Task: estimate the RPBE result for Nb4AlC3 (space group P63/mmc).
Answer: energy of formation -0.55 eV/atom

Q: What does r2SCAN+U and HSE06 give for KNiAl2(PO4)3·2H2O (space group C2/c)?
A: The electronic permittivity is 2.45, the ionic permittivity is 4.69, the refractive index is 1.57, the birefringence is 0.025, the reflectance below the gap is 0.049 and the electronic polarisability is 21.2 Å³ per formula unit.

Q: What does r2SCAN+rVV10 give for Ac2SI2 (space group R-3m)?
A: The states at the Fermi level is 0.26 per eV per atom.

Q: What does DFT (PBEsol) give for VHfCN (space group I-4m2)?
A: The density of states within about 0.2 eV of the Fermi level is 0.437 states/eV per atom, the shear modulus (Hill average) is 189.2 GPa, the Young's modulus (Hill average) is 461.5 GPa, the elastic constant C11 is 612.1 GPa, the elastic constant C12 is 130.7 GPa and the elastic constant C13 is 104.3 GPa.

Q: What does r2SCAN meta-GGA give for RhInSb (space group F-43m)?
A: The states at the Fermi level is 0.41 per eV per atom.

Task: estimate the DFT-LDA result for NO2 (space group P-1).
Answer: lowest optical phonon at the zone centre (negative if imaginary) 96.17 cm⁻¹

Q: What does WC give for an Al_Sn (q = 0) center (site 3 of 4) in ZrMn6AlSn5 (space group P-6m2) (39-atom host supercell)?
A: The density of states within about 0.4 eV of the Fermi level is 0.628 states/eV per atom, the spin polarisation near the Fermi level is 1.40 % and the largest spin moment on one atom is 2.303 μB.

Q: What does r2SCAN meta-GGA give for ScZr2Ga9 (space group P4/mmm)?
A: The reflectance (450 nm) is 63 %, the reflectance (550 nm) is 59 %, the reflectance (633 nm) is 57 % and the reflectance (650 nm) is 57 %.

Task: estimate the r2SCAN+rVV10 result for GaPSe3S (space group P1) (at T = 600 K).
Answer: frequency below which heat is carried (50%) 38 cm-1 and frequency below which heat is carried (90%) 83 cm-1

Q: What does rVV10 give for TiMo2SnS8 (space group P2/m)?
A: The net moment is 0.11 μB/atom.

Task: estimate the r2SCAN meta-GGA result for Pd2PtSb (space group F-43m).
Answer: interband ε2 (0.5 eV) 61, interband ε2 (0.75 eV) 17, interband ε2 (1 eV) 7.3, interband ε2 (1.25 eV) 8.0, interband ε2 (1.5 eV) 12 and interband ε2 (2 eV) 8.2

Task: estimate the HSE06 hybrid DFT result for RbPbInCl6 (space group P-31c).
Answer: theoretical band gap 4.70 eV

Q: What does DFT (PBEsol) give for thortveitite-type indium disilicate (ε_[001] = +1%, uniaxial) (remark: without LO-TO splitting)?
A: The top optical phonon is 1119 cm-1.
When unstrained In2Si2O7 (C2/m) is measured, the highest zone-centre phonon is 1175 cm⁻¹ (infrared spectroscopy).

Task: estimate the r2SCAN+rVV10 result for the (0001) facet of TlYTe2 (space group R-3m) (top layer a half layer of Tl, then Te).
Answer: outer atoms move out from slab middle (Tl) -0.38 Å

Q: What does r2SCAN+rVV10 shifted to the HSE06 gap give for C6H4O2NBr (space group P-1)?
A: The refractive index at long wavelengths is 1.90, the electronic permittivity is 3.60, the refractive index at 589 nm is 1.99, the birefringence at long wavelengths is 0.643, the birefringence at 589 nm is 0.794 and the Abbe number is 11.

Q: What does HSE06 hybrid DFT give for Nb2GaC MAX phase (space group P63/mmc) (+2.4% biaxial strain in the (10-10) plane)?
A: The lowest optical phonon at the zone centre (negative if imaginary) is 75.93 cm⁻¹.

Task: estimate the HSE06 hybrid DFT result for ThMgAsN (space group P3m1).
Answer: lattice thermal conductivity along a at 300 K by the Boltzmann equation in HSE06 11.57 W/(m K), lattice thermal conductivity along b at 300 K by the Boltzmann equation in HSE06 11.57 W/(m K), lattice thermal conductivity along c at 300 K by the Boltzmann equation in HSE06 7.89 W/(m K), free path beyond which half of the heat is carried at 300 K by the Boltzmann equation in HSE06 47.4 nm, mean lattice thermal conductivity with one isotope of each element at 300 K by the Boltzmann equation in HSE06 10.38 W/(m K) and share of the heat-carrying phonons' scattering that is by four-phonon collisions at 300 K by the Boltzmann equation in HSE06 4.8 %

Q: What does r2SCAN+rVV10 with HSE06 band edges give for P-3m1 La2O2Se(0001) on R-3m Bi2Se3(0001)?
A: The valence offset (film less substrate) is 0.89 eV.

Q: What does r2SCAN+rVV10 give for amorphous yttrium aluminum zirconium hafnium oxide (Y0.7Al0.11Zr0.1Hf0.09O1.595) (remark: a learned potential made the glass)?
A: The Cahill-Pohl minimum thermal conductivity at 300 K is 0.98 W/(m K), the Cahill-Pohl minimum thermal conductivity at high temperature is 1.1 W/(m K), the longitudinal speed of sound is 5.57 km/s and the transverse speed of sound is 2.95 km/s.

Q: What does r2SCAN meta-GGA give for the (100) facet of MoSi2 (molybdenum disilicide) (space group Pnma) (top layer Si, then Si and 2 Mo)?
A: The outer atoms move out from slab middle (Si) is -0.15 Å.

Task: estimate the r2SCAN meta-GGA result for BaAg5Al2 (space group Immm).
Answer: permittivity at 633 nm (ε1) -17 and permittivity at 633 nm (ε2) 11

Task: estimate the r2SCAN+rVV10 result for CoPtSe4 (space group C2/m).
Answer: field gradient Vzz (Co) 2.64 ×10²¹ V/m², field gradient's asymmetry (Co) 0.36, quadrupole coupling size (Co) 26.9 MHz and highest NQR line (Co) 5.68 MHz

Task: estimate the MACE-MPA-0 (machine-learned potential) result for TaNbVW (space group F-43m).
Answer: lowest optical phonon at the zone centre (negative if imaginary) 136.6 cm⁻¹

Q: What does r2SCAN with HSE06 band edges give for a Eu_La center in RbLaW2O8 (rubidium lanthanum tungstate) (space group C2/m)?
A: The zero phonon line (hole capture at charge -1) is 3.18 eV, the relaxation energy (hole capture at charge -1) is 0.52 eV, the mean phonon energy (hole capture at charge -1) is 64 meV, the lower bound on the Huang Rhys factor (hole capture at charge -1) is 8.1, the classical barrier to nonradiative capture (hole capture at charge -1) is 3.41 eV and the emission peak if radiative (hole capture at charge -1) is 2.66 eV.

Task: estimate the r2SCAN+rVV10 result for Cs4Pr6OsI13 (space group C2/m).
Answer: mean Bader basin volume (Cs) 42.5 Å³, mean Bader basin volume (Pr) 23.3 Å³, mean Bader basin volume (Os) 39.7 Å³ and mean Bader basin volume (I) 53.1 Å³

Q: What does HSE06 hybrid DFT give for matlockite (PbClF) (space group P4/nmm)?
A: The theoretical band gap is 4.52 eV.
Experimentally, it has a band gap of 5.2 eV (single crystal, reflection spectroscopy).

Task: estimate the r2SCAN meta-GGA result for CaRh2In2 (space group P4/mbm).
Answer: elastic constant (C11) 179 GPa, elastic constant (C12) 99.5 GPa, elastic constant (C13) 75.8 GPa, elastic constant (C33) 179 GPa, elastic constant (C44) 51.0 GPa and elastic constant (C66) 32.3 GPa

Q: What does r2SCAN meta-GGA give for Ag6Zn3Ga2 (space group P-1)?
A: The states at the Fermi level is 0.25 per eV per atom.

Task: estimate the the study of a defect (r2SCAN, against HSE06's band edges) result for an In_Ge center in Cu2GeO3 (space group Cc).
Answer: defect's formation energy in mid-gap, under the growth that favours it 0.67 eV

Q: What does HSE06+BSE give for CsRbSb2O5 (space group P1)?
A: The binding energy of the lowest direct exciton is 1.559 eV, the energy of the lowest bright exciton is 3.194 eV and the refractive index at 589 nm with excitons is 2.030.

Task: estimate the r2SCAN meta-GGA result for VWAsP (space group Pmn21).
Answer: mean Bader charge (V) 1.15 e, mean Bader charge (W) 0.77 e, mean Bader charge (As) -0.89 e and mean Bader charge (P) -1.03 e

Q: What does r2SCAN meta-GGA give for Sr5Ag2Ga2 (space group Cmce)?
A: The electrons per atom (filled shells, Ag 4d) is 9.9, the band centre from the Fermi level (filled shells, Ag 4d) is -5.03 eV, the electrons per atom (filled shells, Ga 4s) is 1.5, the band centre from the Fermi level (filled shells, Ga 4s) is -5.76 eV, the electrons per atom (filled shells, Ga 4p) is 3.1 and the band centre from the Fermi level (filled shells, Ga 4p) is -1.16 eV.